First-principles data

GGA-PBE gives CH2O2 in Pna21 a calculated density of 1.22 g/cm^3, an energy relative to competing phases of 128 meV per atom and a cohesion energy of 4.64 eV per atom.

HSE06@PBE predicts that Rb4IF3 in Pm-3m has a theoretical bandgap energy of 5.50 eV.

PET-OMAD, harmonic (on a structure that the potential relaxed and DFT didn't) gives Cs2CuSb in Cmcm (element: Cu) a lowest Γ-point optical phonon frequency from a machine-learned potential (negative if imaginary) of 35 cm⁻¹, a highest zone-centre mode wavenumber from an ML force field neglecting LO/TO splitting of 243 cm⁻¹, a lowest phonon frequency at cell-doubling wavevectors from a machine-learning potential (negative if imaginary) of 15 cm⁻¹, an imaginary soft-mode frequency from an ML potential (most negative value, 0 if none) of 0 cm⁻¹, an upper limit of the phonon spectrum predicted by an ML potential of 246 cm⁻¹ and a first moment of the normalised phonon DOS from a machine-learned potential of 76 cm⁻¹.

the study of a defect (r²SCAN+rVV10, against HSE06's band edges) predicts that interstitial H in NaAcPo2 in R-3m has an E$_{form}$ (mid-gap Fermi level, growth conditions favoring the defect) of 1.45 eV.

GGA-PBEsol predicts that Pd$_{3}$In$_{4}$ in #123 has a net spin moment of 0.00 μB per atom.

PET-OMat-S (machine-learned potential) gives MoTaW$_{2}$ in #123 a B$_{0}$ of 257 GPa.

GGA-PBEsol gives WRuCuAl5 in P4/mmm an E$_{f}$ of -0.30 eV per atom.

PBEsol with the coupling to phonons gives ThBi2 in P4/nmm an electronic specific heat coefficient γ of 3.43 mJ/(mol K²).

PET-OMat-S+D3(BJ) (machine-learned potential) gives a neutral arsenic vacancy (site 2 of 4) in GaAlAs$_{2}$ in #8 (-0.8% biaxial strain in the (100) plane (hexagonal {0001}), 32-atom supercell, referenced to the pure elements) a ΔE$_{f}$ of 3.35 eV.

optB86b-vdW gives LiPbSeBr in #129 a V/N of 26.2 Å³ per atom.

r²SCAN predicts that AuBiIn in #216 has a V/N of 26.7 Å³ per atom.

PET-OMAD-S+D3(BJ) (machine-learned potential) gives cristobalite-type BPO$_{4}$ in #82 (under biaxial strain of +3% in the (100) plane) a V/N of 11.0 Å³ per atom. In experiments on unstrained BPO4 (I-4), the volume is 10.38 Å³/atom (diffraction).